Calculated properties

When Ga$_{3}$P$_{2}$Sb in Imm2 is calculated with DD-r2SCANH, the calculated E$_{gap}$ is 1.38 eV. In experiments on Ga3P2Sb (alloy, F-43m), the band gap is 1.7 eV (film, spectroscopic ellipsometry). We ran r2SCAN+rVV10 on C$_{13}$H$_{15}$FN$_{2}$O$_{3}$ in P$\bar{1}$ and found that its conduction-band effective mass is 26.00 m_0. We ran r2SCAN shifted to the HSE06 gap + SOC on Bi2AlTe2BrCl4 in C2/c and found that its RI (long-wavelength limit) is 2.81, its ε$_{∞}$ is 7.87, its refractive index n (λ = 589 nm) is 3.20, its double refraction at long wavelengths is 0.608, its Δn at 589 nm is 0.766 and its direct absorption onset at α = 1 μm⁻¹ is 1.16 eV. We ran mBEEF on a (100)-oriented surface of sodium nickelate in Pmmn (film thickness 11.2 Å) (remark: doubtful: it includes the strain energy of another functional's geometry) and found that its surface energy γ is 1.55 J/m^2. When Ra4LuIr3O12 in R-3m is calculated with DFT-r2SCAN, the DOS at the Fermi level is 0.37 per eV per atom. When a (110)-oriented surface of FeBaF$_{4}$ in Cmc2$_{1}$ (F-terminated, with Ba beneath, from the bulk band edges) is calculated with r2SCAN+U, the surface ionization energy is 3.73 eV. We ran r2SCAN+rVV10 shifted to the HSE06 gap on Tl2YUS4 in P2/m and found that its n (E ∥ b, λ = 589 nm) is 1.65, its refractive index along the a axis at 589 nm is 2.21 and its RI (λ = 589 nm, ⊥ ab plane) is 2.57. We ran DFT-r2SCAN on GaLa$_{5}$ in C2/m (remark: metallic, and in good metals electrons carry most of the heat) and found that its bulk-to-shear modulus ratio is 1.89, its v$_{l}$ is 2.78 km/s, its sound velocity v$_{T}$ (shear mode) is 1.55 km/s, its average acoustic velocity is 1.73 km/s, its Debye temp. is 158 K and its minimum phonon thermal conductivity is 0.31 W/(m K). We ran DFT-r2SCAN on perovskite holmium scandate and found that its conduction-band effective mass is 2.90 m_0. When p-type transport in MoMg$_{3}$N$_{4}$ in Pmn2$_{1}$ is calculated with HSE06 + SOC, the maximum power factor divided by relaxation time at 300 K is 19 ×10¹⁰ W/(m K² s), the maximum power factor divided by relaxation time at 600 K is 35 ×10¹⁰ W/(m K² s) and the maximum power factor divided by relaxation time at 900 K is 41 ×10¹⁰ W/(m K² s). When Al$_{14}$GaZn in Amm2 is calculated with DFT-r2SCAN, the occupation n_3p per Al atom is 2.1 and the Al 3p-band center vs. E$_{F}$ (occupied states) is -4.59 eV. When EuBi2O4Br in P4/mmm (at 300 K) is calculated with DFT-r2SCAN, the median free path ℓ of the phonons that carry heat is 38 nm, the median phonon group velocity (heat-carrying modes) is 2.1 km/s and the τ$_{median}$ of heat-conducting phonons is 19 ps. When SnRh$_{2}$Ca in P4/mmm is calculated with DFT-r2SCAN, the calcium 3d density of states at the Fermi energy per eV per calcium atom is 0.054, the rhodium 4d density of states at the Fermi energy per eV per rhodium atom is 0.25, the tin 5s density of states at the Fermi energy per eV per tin atom is 0.039 and the tin 5p density of states at the Fermi energy per eV per tin atom is 0.17. We ran DFT-r2SCAN on Sn$_{2}$CaO$_{5}$ in Cmcm and found that its enthalpy of formation is -2.17 eV atom⁻¹. When ZnBa$_{2}$S$_{3}$ in Pnma (300 K) is calculated with r2SCAN+rVV10, the median free path ℓ of the phonons that carry heat is 34 nm, the median phonon group velocity (heat-carrying modes) is 2.2 km/s and the τ$_{median}$ of heat-conducting phonons is 13 ps. When Zr on Y's site in scheelite-type YVO4 in I41/a (in the growth that favours it most) is calculated with r2SCAN with HSE06 band edges (remark: further charges may be stable), the formation energy in the +1 charge state with the Fermi level at the valence band maximum is -2.62 eV and the formation energy in the 0 charge state with the Fermi level at the valence band maximum is 0.75 eV. We ran DFT-PBEsol on Pb$_{2}$STe in C2/m (remark: doubtful: it relaxed to a cell whose proportions differ from the given one's by over 8%) and found that its energy relative to the ordered I41/amd structure is -37.30 meV/atom. We ran DFT-r2SCAN on Zn$_{3}$Cu$_{2}$Ba in Cmcm and found that its ε$_{2}$ at 0.5 eV excluding the intraband (Drude) term is 106, its ε$_{2}$ at 0.75 eV excluding the intraband (Drude) term is 80, its ε$_{2}$ at 1 eV excluding the intraband (Drude) term is 41, its ε$_{2}$ at 1.25 eV excluding the intraband (Drude) term is 26, its ε$_{2}$ at 1.5 eV excluding the intraband (Drude) term is 19 and its ε$_{2}$ at 2 eV excluding the intraband (Drude) term is 13. We ran r2SCAN+rVV10 on BaZrCl6 in C2/c and found that its m*$_{DOS}$ (electrons) is 5.4 m_0, its effective DOS N$_{c}$ (T = 300 K) is 3.2e+20 per cm³, its energy separation to the next conduction band is 0.07 eV, its valence-band hole effective mass is 6.5 m_0, its density-of-states mass m$_{d}$* for holes is 7.3 m_0 and its effective DOS N$_{v}$ (T = 300 K) is 5e+20 per cm³. We ran r2SCAN+rVV10 on triclinic Bi$_{2}$Rh and found that its G-modulus is 20 GPa and its Young's modulus E is 53 GPa. We ran DFT-r2SCAN on MgO in P3m1 and found that its bulk-to-shear modulus ratio is 2.40, its v$_{l}$ is 8.31 km/s, its sound velocity v$_{T}$ (shear mode) is 4.30 km/s, its average acoustic velocity is 4.81 km/s, its Debye temp. is 628 K and its minimum phonon thermal conductivity is 1.8 W/(m K). As measured, MgO (Fm-3m) has a longitudinal speed of sound of 9.5 km/s (298 K). As measured, MgO (periclase, Fm-3m) has a transverse speed of sound of 6.01 km/s and a Debye temperature of 946 K (single crystal). We ran r2SCAN+rVV10 on Tl$_{4}$S$_{3}$ in P2$_{1}$/c and found that its C$_{11}$ is 32.2 GPa, its C$_{12}$ is 21.7 GPa, its C$_{13}$ is 21.5 GPa, its C$_{22}$ is 55.3 GPa, its C$_{23}$ is 16.2 GPa and its C$_{33}$ is 51.0 GPa. When AuScS2 in R-3m is calculated with DFT-HSE06, the calculated E$_{gap}$ is 2.15 eV. We ran r2SCAN+rVV10 on MoIrO$_{5}$ in C2/c and found that its calculated E$_{gap}$ is 0.00 eV. We ran DFT-r2SCAN on ε-zinc(II) hydroxide and found that its frequency of the strongest Raman-active phonon is 3255 cm-1, its Raman peak area percent (strongest line) is 44, its differential Raman cross section per unit volume of the strongest line is 170 ×10⁻⁹ per cm per sr, its summed Raman efficiency ΣS_i (all peaks) is 390 ×10⁻⁹ per cm per sr and its orientationally averaged clamped-ion permittivity is 2.59. When the (010) surface of Sr2ZnAl3 in Cm (9.4 Å film) is calculated with DFT-HSE06 (remark: doubtful: it includes the strain energy of another functional's geometry), the surface energy γ is 0.92 J/m^2. When a (110)-oriented surface of Magnéli phase V$_{7}$O$_{13}$ (terminated by O (out of VO$_{3}$), with V$_{2}$O$_{2}$ (out of V$_{3}$O$_{4}$) and VO$_{3}$ beneath) is calculated with DFT-r2SCAN, the WF is 5.46 eV. We ran DFT-r2SCAN on CrPTe in P2$_{1}$3 and found that its compression modulus is 84 GPa. When V$_{2}$Hf$_{2}$CN$_{3}$ in Cmmm is calculated with DFT-PBEsol, the softest optical mode frequency at q = 0 (negative if unstable) is 111.4 cm-1, the λ$_{e}$-ph is 0.613 and the average distance an electron travels between collisions at 300 K is 3.369 nm. When Tm2Ti2O7 in Fd-3m is calculated with DFT-r2SCAN, the ε$_{∞}$ is 5.39, the refractive index is 2.32, the optical birefringence is 0.000, the normal-incidence reflectance below the band gap is 0.158 and the optical polarizability is 17.7 Å³ per formula unit. When C$_{5}$H$_{10}$F$_{6}$N$_{2}$O$_{4}$Se$_{2}$ in P2$_{1}$/c (at the lattice parameters of C$_{5}$H$_{10}$F$_{6}$N$_{2}$O$_{4}$S$_{2}$) is calculated with rVV10, the mean distance to the closest neighbouring atom is 1.298 Å and the mean Se-site bond distance (CN = 3) is 1.702 Å. We ran r2SCAN+rVV10 on K$_{2}$AsTe$_{2}$ in Pnma and found that its conduction-band effective mass is 0.51 m_0.